{"formula": "Th3Si2", "sg": "P4/mbm", "xc": "r2SCANh", "unit-cell parameter a [angstrom]": 7.881, "c [angstrom]": 4.145, "experiment": "a = 7.835, c = 4.154 Å (tetragonal)"}
{"formula": "PtPdSi", "sg": "F-43m", "xc": "r2SCAN meta-GGA", "unit-cell parameter a [angstrom]": 5.689, "density [g cm⁻³]": 11.89, "mean nearest-neighbour (NN) spacing [angstrom]": 2.463}
{"formula": "MgCu2O3", "sg": "Pmmn", "xc": "r2SCAN meta-GGA", "unit-cell parameter a [angstrom]": 4.021, "unit-cell edge length b [angstrom]": 9.351, "c [angstrom]": 3.179, "density [g cm⁻³]": 5.540, "mean nearest-neighbour (NN) distance of magnesium for a coordination number of 6 [angstrom]": 2.107, "experiment": "a = 4, b = 9.35, c = 3.19 Å (diffraction, on the paper's own axes)"}
{"formula": "K3Ta2AsSe11", "sg": "Cc", "xc": "optB86b-vdW", "unit-cell parameter a [angstrom]": 14.869, "unit-cell edge length b [angstrom]": 12.897, "c [angstrom]": 9.895, "lattice parameter β [°]": 99.97}